DFT results

We ran DFT (r2SCAN) on body-centered cubic W and found that its cell volume per atom is 15.9 Å³/atom. Experiment gives it a volume of 15.85 Å³/atom (298 K, diffraction).